| Formula | Space group | Case | expt. | Method | Remark | Result |
|---|---|---|---|---|---|---|
| TiTaPt₆ | P4/mmm, no. 123 | - | - | r²SCAN with spin–orbit coupling | - | mL(Ti) with spins along the c direction 0.021 μB; mL(Ta) with spins along the c direction -0.035 μB; Ti orbital moment for magnetization along the a axis 0.024 μB; Ta orbital moment for magnetization along the a axis -0.038 μB |
| GeSe₂ (germanium(IV) selenide) | Ibam, no. 72 | - | GeSe2 (P21/c): band gap 2.5 eV (crystalline); GeSe2 (amorphous, glass): optical gap 2.24 eV (approximate) | GW (G0W0@r²SCAN) | - | calculated Eg (direct) 2.50 eV; Z_VBM 0.77; Z(CBM) 0.79; calculated fundamental gap including spin–orbit effects 2.28 eV; calculated minimum direct band gap with spin-orbit coupling 2.50 eV |
| ordered ZrSe₀.₅S₁.₅ | Pmn2₁, no. 31 | - | - | r²SCAN+rVV10 | - | m*_DOS,h 1.5 m₀; valence-band effective DOS at 300 K 4.4e+19 cm⁻³; energy offset between the first and second valence bands 0.00 eV |
| β-chromium orthophosphate | - | absolute temperature 600 K | - | r²SCAN+U | - | lattice contribution to the thermal conductivity 15 W/(m·K); lattice contribution to thermal conductivity in the isotopically pure limit 15 W/(m·K); phonon thermal conductivity κph in grains of size 100 nm 10 W/(m·K); lattice thermal diffusivity (D_lat) 4.3 mm²/s; constant-volume heat capacity 3.44 MJ/(m³ K); heat-capacity-weighted anharmonic linewidth-to-frequency ratio in percent 1.6 |
| stannite-type copper zinc tin sulphide | - | substitutional Sb impurity at the Sn site | - | r²SCAN with HSE06 band edges | - | 300 K emission peak width (FWHM) for capture of a VBM hole by the 0 charge state 0.24 eV |
| Co₂(SO₄)₃ (dicobalt trisulfate) | P-1, no. 2 | - | - | r²SCAN+U | - | shortest S–O bond length 1.46 Å; shortest Co–O bond length 1.91 Å |
| ordered In₀.₅Al₀.₅F₂ | I4/mcm, no. 140 | - | - | r²SCAN | - | ⟨q_Bader⟩(In) 0.94 e; ⟨q_Bader⟩(Al) 2.65 e; ⟨q_Bader⟩(F) -0.90 e |
| PtTe | R-3m, no. 166 | substitutional Ca impurity at the Pt site, doped with 3.85% calcium | - | r²SCAN+rVV10 | - | density of states within about 0.4 eV of the Fermi energy 0.456 states/eV per atom |
| Ba₃ScIn₄ | P4/mmm, no. 123 | - | - | r²SCAN | - | small-sphere absorption in water over the 400–700 nm range 26 μm²/μm³; small-sphere absorption in water over the 700–1350 nm range 6.6 μm²/μm³ |
| α-SnWO₄ (010) with an orthorhombic TlF (100) overlayer | - | - | - | r²SCAN+rVV10 with HSE06 band edges | - | barrier height for holes going from TlF to SnWO₄ -0.839 eV; barrier height for electrons going from SnWO₄ to TlF 0.878 eV |
| baddeleyite-type NbNO | - | (010) in-plane biaxial strain of +1.5% | - | r²SCAN+D3(BJ) | - | frequency of the lowest Γ-point optical mode (negative values denote imaginary frequencies) 153.4 1/cm; ⟨ε∞⟩ 9.329; orientationally averaged refractive index in the long-wavelength limit 3.054 |
| CdGa₄As₄S | R3m, no. 160 | - | - | r²SCAN shifted to the HSE06 gap | - | calculated absorption edge offset above Eg 0.11 eV; energy at which direct absorption first reaches 10 per micrometre 2.59 eV; α_dir(589 nm) 5.2 per μm; photovoltaic efficiency limit of a 0.5 μm film from direct optical transitions 29.2 % |
| ramsdellite titanium(IV) oxide | Pnma, no. 62 | - | volume 11.43 Å³/atom (diffraction) | r²SCAN+D3(BJ) | - | volume 11.1 Å3/atom |
| AlZrF₇ | C2/m, no. 12 | nonmagnetic calculation | - | r²SCAN+U+rVV10 | - | volume 11.6 Å3/atom |
| LiSr₂AgO₄ | P4/mmm, no. 123 | +1.5% uniaxial strain parallel to [001] | - | PBEsol | - | frequency of the lowest Γ-point optical mode (negative values denote imaginary frequencies) 93.92 1/cm |
| Hf₄NiN₂ | Cmcm, no. 63 | - | - | r²SCAN | - | ε1 at 633 nm 3.0; imaginary permittivity ε″ at 633 nm 12 |
| CaSi₂O₅ | P-1, no. 2 | substitutional C impurity at the O site, 2i, frac. coords. 0.07 0.2 0.39, growth conditions minimizing the defect's E_form | - | r²SCAN with HSE06 band edges | further charges may be stable | defect formation energy at the valence band maximum (q = +4) -4.25 eV; defect formation energy at the valence band maximum (q = +3) -2.90 eV; defect formation energy at the valence band maximum (q = +1) 1.98 eV; defect formation energy at the valence band maximum (q = 0) 4.22 eV; defect formation energy at the valence band maximum (q = -1) 7.71 eV |
| YHf₄Ir₅ | P4/mmm, no. 123 | - | - | r²SCAN | - | density of electronic states at εF 0.61 per eV per atom |
| Co₂ZnB | C2/m, no. 12 | - | - | r²SCAN | - | elastic tensor component C46 -10.0 GPa |
| tetragonal Cu₂WS₄ (001) deposited on cubic LaN (100) | - | - | - | r²SCAN+rVV10 | - | work of separation (WoS) 0.63 J/m²; shortest film–substrate distance 3.25 Å; interfacial dipole energy 1.24 eV |
| La₂Fe₂Ga | Immm, no. 71 | - | - | r²SCAN | - | net magnetic moment μ 0.00 μB/atom |
| AgIrCl6 | C2 | - | - | r²SCAN with spin–orbit coupling | - | orbital magnetic moment of silver with spins along [0.72 0 1] 0.036 μB; orbital magnetic moment of iridium with spins along [0.72 0 1] 0.144 μB; Ag orbital moment for magnetization along the b axis 0.030 μB; Ir orbital moment for magnetization along the b axis 0.142 μB |
| Rb2CeSc2S6 | C2/m | at 300 K | - | r²SCAN+rVV10 | - | frequency ω at which the normalized cumulative κL reaches 50% 46 1/cm; frequency ω at which the normalized cumulative κL reaches 90% 164 1/cm |
| Ti₄AuGaC₂ | P-6m2, no. 187 | - | - | r²SCAN | - | normalized volume derivative of the magnetic moment, (V/M)(dM/dV) 3.31; bulk modulus B 159 GPa |